Calculated properties

HSE06 gives the Mg-Ag-Cu compound Mg<sub>3</sub>AgCu<sub>2</sub> (P4/mmm) (remark: doubtful: it includes the strain energy of another functional's geometry) a formation energy of -0.14 eV/atom.
r2SCAN predicts that CdPb<sub>4</sub>S<sub>3</sub>Se<sub>2</sub> (I4mm) has a formation energy of -0.66 eV/atom.
PBEsol predicts that Ge<sub>2</sub>LiNa<sub>3</sub>Se<sub>8</sub>Zn<sub>2</sub> (P1) has a formation energy of -0.69 eV/atom.
PBEsol predicts that Al<sub>3</sub>As<sub>2</sub>Ga<sub>5</sub>P<sub>6</sub> (Cm) has a formation energy of -0.43 eV/atom.
r2SCAN predicts that titanium manganese silicide (Ti<sub>2</sub>MnSi<sub>3</sub>) (P6<sub>3</sub>/mmc) has a formation energy of -0.56 eV/atom.
vdW-DF-C09 gives As<sub>4</sub>HgIn<sub>4</sub>Se (R3m) (remark: doubtful: it includes the strain energy of another functional's geometry) a formation energy of -0.21 eV/atom.
PET-OMAD-S (machine-learned potential) predicts that SSeZr<sub>2</sub> (Imma) has a formation energy of -1.46 eV/atom.
r2SCAN+rVV10 predicts that a disordered solid solution of Ge<sub>0.933</sub>Zn<sub>0.067</sub>Te (R3m) has a formation energy of -0.06 eV/atom.
HSE06 gives Ta4V4Fe3Co (P4/nbm) (remark: doubtful: the cell isn't fully relaxed) a formation energy of 0.35 eV/atom.
HSE06 predicts that CuSSbSi (R3m) has a formation energy of -0.25 eV/atom.
r2SCAN+rVV10 gives NaCl-type indium monoantimonide (without spin polarization) a formation energy of -0.06 eV/atom. Experimentally, InSb (F-43m) has a formation enthalpy of -30.5 kJ/mol.
r2SCAN+D3(BJ) gives Pt<sub>3</sub>SSe<sub>4</sub>Te (Cm) a formation energy of -0.43 eV/atom.